Formula	Space group	Case	Theory	Remark	Result	measured
Mg2HfSnN4	#82	-	r2SCAN+rVV10	-	E_f -1.0 eV atom⁻¹	-
InGaTeO6	#163	-	r2SCAN	-	gallium 4p occupation number per atom 0.7; centre of gravity of the occupied Ga 4p states with respect to the top of the valence band -3.51 eV; tellurium 5s occupation number per atom 0.7; centre of gravity of the occupied Te 5s states with respect to the top of the valence band -9.12 eV; tellurium 5p occupation number per atom 1.2; centre of gravity of the occupied Te 5p states with respect to the top of the valence band -5.02 eV	-
Pd3Se8	#148	-	r2SCAN	-	crystal density 6.67 g cm⁻³; energy above the convex hull of competing phases 32 meV per atom; E_coh per atom 3.19 eV atom⁻¹; DOS at the Fermi level 0.58 per eV per atom	-
monoclinic Bi2Te2O5(TeO3)2	-	N substituting for O, 4e site, x = 0.37, y = 0.52, z = 0.04, in the growth limit that most favours the defect	r2SCAN with HSE06 band edges	-	defect formation energy at the valence band maximum (q = +3) 0.01 eV; defect formation energy at the valence band maximum (q = +2) 0.96 eV; defect formation energy at the valence band maximum (q = 0) 3.84 eV; defect formation energy at the valence band maximum (q = -1) 4.92 eV	-
CaNiGa3	#107	-	r2SCAN	-	avg. Bader charge (Ca) 1.39 e; avg. Bader charge (Ni) -0.72 e; avg. Bader charge (Ga) -0.22 e	-
C10H15N3O8	#1	-	r2SCAN+rVV10	-	electron effective mass m* 12.00 m0	-
CeAcUS6	#163	-	r2SCAN+rVV10	-	magnetic polarization J 0.045 T	-
BeIn2S4	#121	at T = 600 K	r2SCAN	-	lattice heat conductivity 5.0 W/m·K; lattice thermal conductivity κ_pure of isotopically pure material 5.0 W/m·K; lattice thermal conductivity of a polycrystal with 100 nm grains 2.5 W/m·K; lattice heat diffusivity 2.9 mm²/s; volumetric specific heat at constant volume 1.74 MJ/(m³ K); heat-capacity-weighted mean anharmonic linewidth relative to frequency (%) 3.3	-
K2RuOsO2Cl8	#2	-	LDA	doubtful: it includes the strain energy of another functional's geometry	energy of mixing ΔE_mix (reference states: KOsOCl4 and KRuOCl4, both in space group C2/m) -7.535 meV per atom	-
HfTiN2S	#107	(001) biaxial strain, ε = +1%	r2SCAN	-	strain energy per atom 2.445 meV per atom; mean in-plane stress (negative in compression) 2.142 GPa	-
La2Ni2In	#55	-	r2SCAN+rVV10	-	atomic volume 22 Å³ per atom	-
Ruddlesden–Popper Sr3Ti2O7	I4/mmm	-	HSE06	-	theoretical VBM–CBM gap 3.4 eV	band gap = 3.44 eV (powder, 295 K, diffuse reflectance)
PtSeS	#11	-	r2SCAN+rVV10	-	platinum 5d occupation number per atom 8.3; centre of gravity of the occupied Pt 5d states with respect to the top of the valence band -4.44 eV; selenium 4p occupation number per atom 4.3; centre of gravity of the occupied Se 4p states with respect to the top of the valence band -3.86 eV; sulfur 3p occupation number per atom 4.4; centre of gravity of the occupied S 3p states with respect to the top of the valence band -3.92 eV	-
LuHfN	P-6m2	on the lattice of ScHfN	HSE06	-	frequency of the lowest Γ-point optical mode (negative values denote imaginary frequencies) 63.82 cm-1	-
1L-α-In2Se3 (octahedral In down) on a 1T-TaSe2 electrode	-	-	r2SCAN+rVV10	-	unrelaxed separation energy per unit area 0.276 J/m^2; interlayer distance 3.367 Å; work function Φ of the contact 4.833 eV; vacuum level (VL) shift due to the added sheet -0.856 eV	-
2H-tantalum(IV) sulfide	-	-	r2SCAN+rVV10 shifted to the HSE06 gap	-	theoretical E_onset − Eg 0.02 eV; direct contribution to the absorption coefficient at 589 nm 12 per μm; photovoltaic efficiency limit of a 0.5 μm film from direct optical transitions 12.3 %	-
ordered Rb1.5Na0.5TlCl3	#12	-	r2SCAN+rVV10 shifted to the HSE06 gap	-	long-wavelength refractive index 1.74; high-frequency dielectric constant 3.02; refractive index at 589 nm 1.77; static electronic birefringence 0.015; birefringence at a wavelength of 589 nm 0.016; Abbe number 29	-
CaCdCl4	#10	-	r2SCAN+rVV10	-	cadmium 4d occupation number per atom 10; centre of gravity of the occupied Cd 4d states with respect to the top of the valence band -6.30 eV; chlorine 3p occupation number per atom 5.7; centre of gravity of the occupied Cl 3p states with respect to the top of the valence band -1.20 eV	-
Ca2MgWN4	Pmn21	(010) surface, 12.8 Å film	HSE06	-	surface electron affinity χ 1.2 eV	-
K4CaZn3F12	Im-3m	-	r2SCAN	-	potassium 3p occupation number per atom 6.0; centre of gravity of the occupied K 3p states with respect to the top of the valence band -11.07 eV; zinc 3d occupation number per atom 10; centre of gravity of the occupied Zn 3d states with respect to the top of the valence band -3.16 eV; fluorine 2p occupation number per atom 5.8; centre of gravity of the occupied F 2p states with respect to the top of the valence band -2.64 eV	-
Sc5CO5	#12	(100)-oriented surface, t_film = 9.4 Å	AM05	doubtful: it includes the strain energy of another functional's geometry	surface energy γ 2.5 J/m^2	-
Ca7RuN6	#60	ruthenium-99 Mössbauer spectra	r2SCAN	-	Ru isomer shift relative to Ru metal 0.09 mm/s; quadrupole coupling eQV_zz at the Ru site -0.33 mm/s; EFG Vzz (Ru) -4.25 ×10²¹ V/m²; EFG asymmetry (Ru) 0.74	-
pentacene	#4	B substituting for C, Wyckoff position 2a (0.18, 0.66, 0.23)	r2SCAN+rVV10 with HSE06 band edges	-	zero-phonon line energy E_ZPL for capture of an electron by the defect with charge 0 1.84 eV; reorganization energy for electron capture by the q = 0 defect 0.11 eV; mean phonon energy Eph for capture of an electron by the 0 charge state 144 meV; HR factor S, lower limit (e⁻ capture, charge state 0) 0.7; classical barrier for nonradiative electron capture in the 0 charge state 7.09 eV; peak photon energy emitted if electron capture by the 0 charge state is radiative 1.73 eV	-
SrCa2O3	#164	at T = 300 K	r2SCAN	-	median mean free path of heat-carrying phonons 32 nm; median group speed of heat-conducting phonon modes 3.7 km s⁻¹; median lifetime of heat-carrying phonons 7.6 ps	-
Sc11Mg4Hf5As20	#87	(130)-oriented surface	r2SCAN	-	surface energy γ 0.8 J/m^2	-
Mn0.5Co0.5Si	#198	random substitutional alloy	r2SCAN	-	atomic volume 11 Å³ per atom	-
SrAcRh	#62	-	r2SCAN	-	rigidity modulus 10 GPa; elastic modulus (E) 28 GPa	-
ordered Zr0.5Ti0.5Pt3	#123	-	r2SCAN	-	interband part of Im ε(ω) at a photon energy of 3 eV 32; interband part of Im ε(ω) at a photon energy of 5 eV 9.1	-
Zr4FeCo3	#139	-	r2SCAN + SOC	-	spin magnetization 0.30 T	-
La3Rh8Bi	R3m	-	r2SCAN	-	N_5d(EF) of La in states/(eV·La atom) 0.23; N_4f(EF) of La in states/(eV·La atom) 0.056; N_4d(EF) of Rh in states/(eV·Rh atom) 0.60; N_6s(EF) of Bi in states/(eV·Bi atom) 0.025; N_6p(EF) of Bi in states/(eV·Bi atom) 0.30	-
AuAg4In	#156	-	r2SCAN	doubtful	electronic density of states near the Fermi level (within about 0.2 eV) 0.253 states/eV per atom	-
ordered Cu2GeSe0.5S0.5Te2	#8	-	LDA	doubtful: it includes the strain energy of another functional's geometry	E_f -0.1 eV atom⁻¹	-